First-principles data

formula & symmetry & case & theory & volume per atom [Å³/atom] & experimental value \\
\hline
NaAu3ZrTe4 & Ima2 & - & DFT (PBEsol) & 29.9 & - \\
NbPdGe & P6$_{3}$/mmc & - & optB86b-vdW & 15.8 & - \\
Nb$_{4}$Mn$_{5}$Ge$_{3}$ & C2/m & - & r2SCAN meta-GGA & 14.7 & - \\
ZnAlN & P3m1 & - & r2SCAN meta-GGA & 12.3 & - \\
GaInSb$_{2}$Te$_{6}$ & Imm2 & - & HISS & 30.0 & - \\
Ba3ScFe2O9 & P-3m1 & - & CHGNet 0.3.0 (machine-learned potential) & 13.6 & - \\
Tl$_{2}$ZnSnBr$_{6}$ & R$\bar{3}$ & - & r2SCAN+rVV10 & 31.3 & - \\
TaRh4Pt7 & P-1 & - & r2SCAN meta-GGA & 14.9 & - \\
Al$_{3}$GaInN$_{5}$ & Imm2 & - & DFT (PBEsol) & 9.5 & - \\
Cd$_{7}$SSe$_{5}$Te & R3m & - & PET-OMat-S (machine-learned potential) & 24.0 & - \\
Fe$_{2}$CuGe & P$\bar{3}$m1 & - & r2SCAN meta-GGA & 12.6 & - \\
Cu$_{2}$MgSiS$_{4}$ & Pmn2$_{1}$ & - & MS2 & 18.6 & volume 18.83 Å³/atom (293 K, diffraction) \\
Mg$_{11}$Au$_{4}$In$_{9}$ & Cmmm & - & r2SCAN meta-GGA & 21.3 & - \\
C$_{6}$H$_{4}$Br$_{2}$S$_{3}$ & P2$_{1}$/c & - & r2SCAN+rVV10 & 15.1 & volume 15.50 Å³/atom (120 K, diffraction) \\
KSc$_{2}$GaO$_{5}$ & P6$_{3}$/mmc & - & HSE06 hybrid DFT & 12.2 & - \\
PNO$_{2}$F$_{6}$ & Cmmm & under 1 GPa pressure & r2SCAN+D3(BJ) & 11.1 & - \\